{"formula": "Rb2TeS", "sg": "Pnma", "xc": "r2SCAN", "volume [Å³ per atom]": 37.1}
{"formula": "TmV3O9", "sg": "C2/c", "xc": "r²SCAN+U", "volume [Å³ per atom]": 17.8}
{"formula": "CaZnAsCl", "sg": "R-3m", "xc": "HSE06+D3(BJ)", "volume [Å³ per atom]": 22.4}
{"formula": "FeAl", "sg": "Imma", "xc": "r2SCAN", "volume [Å³ per atom]": 12.7, "experiment": "FeAl (Pm-3m): volume = 12.32 Å³/atom (diffraction)"}
{"formula": "Ti3Ni12Al", "sg": "P4/mmm", "xc": "r2SCAN", "volume [Å³ per atom]": 11.3}
{"formula": "Ba3CrO6", "sg": "Cmc21", "xc": "r2SCAN", "volume [Å³ per atom]": 20.2}
{"formula": "CoGaB", "sg": "P2/c", "xc": "r2SCAN", "volume [Å³ per atom]": 11.1}
{"formula": "Mn4GaC2As", "sg": "P-6m2", "xc": "SCAN", "volume [Å³ per atom]": 11.2}
{"formula": "Rb2GaVF6", "sg": "R-3m", "xc": "r²SCAN+U", "volume [Å³ per atom]": 17.1}
{"formula": "HfTiN2", "sg": "Pmma", "xc": "PBEsol", "volume [Å³ per atom]": 10.5}
{"formula": "SnPt2SSe5", "sg": "P3m1", "case": "-1.2% biaxial strain in the (0001) plane", "xc": "r²SCAN+D3(BJ)", "volume [Å³ per atom]": 22.2}
{"formula": "ZnPtO2", "sg": "P3m1", "xc": "r2SCAN", "volume [Å³ per atom]": 12.4}
{"formula": "CaMg6Y", "sg": "P-6m2", "xc": "PET-OMat-S (machine-learned potential)", "volume [Å³ per atom]": 25.8}
{"formula": "W2Cu", "sg": "Fmmm", "xc": "EAM (force field)", "remark": "doubtful: it relaxed to a cell whose proportions differ from the given one's by over 8%", "volume [Å³ per atom]": 15.3}
{"formula": "ZrIrSi2", "sg": "Cmcm", "xc": "r2SCAN", "volume [Å³ per atom]": 16.2}
{"formula": "Cs2RbMg3H9", "sg": "R-3m", "case": "-2% uniaxial strain along [11-20]", "xc": "r2SCAN", "volume [Å³ per atom]": 15.9}